MoTaC in C2/m, No. 12 by r²SCAN → elastic constant (C11) 466 GPa, elastic constant (C12) 185 GPa, elastic constant (C13) 185 GPa, elastic constant (C22) 525 GPa, elastic constant (C23) 113 GPa, elastic constant (C33) 489 GPa
Ru5FeHf6 in Immm, No. 71 by r²SCAN → magnetic moment 0.0 μB/atom
AuNb2N in Cmcm, No. 63 by r²SCAN → bulk modulus 216 GPa
VZnTe2 in C2, No. 5 by r2SCAN+rVV10 → volume 30 Å³/atom
a-ZrO2, substitutional Ga on the Zr site (GaZr), mean of the individual site values by HSE06 (remark: this method missed its lab check; a learned potential made the glass) → vertical level above valence band (charge 0 to -1) 2.85 eV, vertical level below conduction band (charge 0 to -1) 2.36 eV, vertical level above valence band (charge -2 to -1) 3.13 eV, vertical level below conduction band (charge -2 to -1) 2.09 eV, vertical level above valence band (charge -3 to -2) 2.29 eV, vertical level below conduction band (charge -3 to -2) 2.93 eV
InZnGeN3 in Pna21, No. 33 by r²SCAN → magnetic moment 0.0 μB/atom
Ir2SrAs2 in I4/mmm, No. 139 by r²SCAN → volume 20 Å³/atom
amorphous CoMoP alloy (atomic ratio Co:Mo:P = 69:7:24) by r²SCAN (remark: a learned potential made the glass; this method failed its lab check) → vibrational thermal conductivity at 300 K 0.80 W/(m K)
Cu3Mo2O10 in P21/c by r²SCAN → electrons per atom (filled shells, Cu 3d) 9.0, band centre from the valence band top (filled shells, Cu 3d) -2.79 eV, electrons per atom (filled shells, Mo 4d) 3.4, band centre from the valence band top (filled shells, Mo 4d) -4.69 eV, electrons per atom (filled shells, O 2p) 4.8, band centre from the valence band top (filled shells, O 2p) -3.31 eV
AuLaSi3 in P2/m, No. 10 by r²SCAN → states at the Fermi level per eV per atom of its element (La 5d) 0.35, states at the Fermi level per eV per atom of its element (La 4f) 0.075, states at the Fermi level per eV per atom of its element (Au 5d) 0.055, states at the Fermi level per eV per atom of its element (Si 3p) 0.15
Pd5La in P6/mmm, No. 191 by r²SCAN → absorption of a small sphere in water (400 to 700 nm) 15 μm²/μm³, absorption of a small sphere in water (700 to 1350 nm) 4.7 μm²/μm³
GdTlCs2F6 in Fm-3m, No. 225 by r²SCAN → electron density of states mass 30 m_e, effective density of conduction states at 300 K 4e+21 per cm³, distance to the next conduction band of its spin 0.14 eV, distance to the conduction bottom of the other spin 0.23 eV, hole mass 1.0 m_e, hole density of states mass 1.5 m_e
NbLi3O4 in Pmn21, No. 31 by r²SCAN → volume 11 Å³/atom [experiment: NbLi3O4 (C2/m): volume 9.39 Å³/atom (20 K, diffraction)]
CsHTe in P21/m, No. 11 by r2SCAN0 → calculated band gap 4.3 eV
ordered Mg0.75Hg0.25Se in P-43m, No. 215, self-localized electron by r2SCAN+rVV10 (remark: no self-trapped carrier was found) → trapping energy 0.00 eV
La4In5 in P63/mcm by r²SCAN → states at the Fermi level 0.79 per eV per atom
Al8NiZr2 in P4/mmm, No. 123 by r2SCAN+SOC → density of states within about 0.4 eV of the Fermi level 0.357 states/eV per atom
In4Mg2CaBa in R-3m, No. 166 by r²SCAN → width of hyperbolic range 0.00 eV, mean interband ε2 from 800 to 2500 nm 43
TaInSrO5 in C2/c, No. 15 by r²SCAN → formation energy -2.8 eV/atom
Al3Pt4NiY2 in P-4m2, No. 115 by r²SCAN → electrons per atom (filled shells, Al 3p) 2.3, band centre from the Fermi level (filled shells, Al 3p) -3.64 eV
CaCu2Al2 in P4/nmm by r²SCAN → field gradient Vzz (Ca) 0.73 ×10²¹ V/m², field gradient's asymmetry (Ca) 0.00, quadrupole coupling size (Ca) 0.723 MHz, highest NQR line (Ca) 0.155 MHz
CrAs2 in Pnn2, No. 34, neutral H interstitial (H_i), calculated in a cell of 36 atoms by PBEsol → largest shift of a host atom 0.105 Å
Cu2Pt7Sr3 in R-3m, No. 166 by r²SCAN → interband ε2 (0.5 eV) 43, interband ε2 (0.75 eV) 29, interband ε2 (1 eV) 26, interband ε2 (1.25 eV) 32, interband ε2 (1.5 eV) 41, interband ε2 (2 eV) 23
Co2LaGeSi in I4mm, No. 107 by r²SCAN → magnetic moment 0.0 μB/atom
Pr2NiO4 in I4/mmm by r²SCAN → Neel temperature without 4f moments 270 K, mean field temperature without 4f moments 607 K, Curie Weiss temperature without 4f moments -547 K, magnon bandwidth 181 meV, fastest magnon speed 75 km/s, slowest magnon speed 1.5 km/s
In32P31O(221) in P-43m, No. 215 by r2SCAN+rVV10 → surface energy 1.0 J/m2
L12 Al3Zr by PBEsol → density of states within about 0.2 eV of the Fermi level 0.460 states/eV per atom, mean Fermi velocity 7.105 10⁵ m/s
K2TeS2 in Cmc21, No. 36 by PBEsol (remark: without LO-TO splitting) → highest zone-center phonon 311 cm-1
ScTaNbO6 in P42nm by r2SCAN shifted to the HSE06 gap → refractive index at 589 nm (across c) 2.45, refractive index at 589 nm (along c) 2.79
RhAsO4 in Cmmm, No. 65 by r²SCAN → colour CIELAB (L*) 57, colour CIELAB (a*) -4, colour CIELAB (b*) 1, colour CIELAB (C*) 4
CuPtPd4 in P2/m, No. 10 by r²SCAN → volume 14 Å³/atom
Pd4Co3Fe2 in C2/m, No. 12 by r²SCAN → magnetic moment 1.5 μB/atom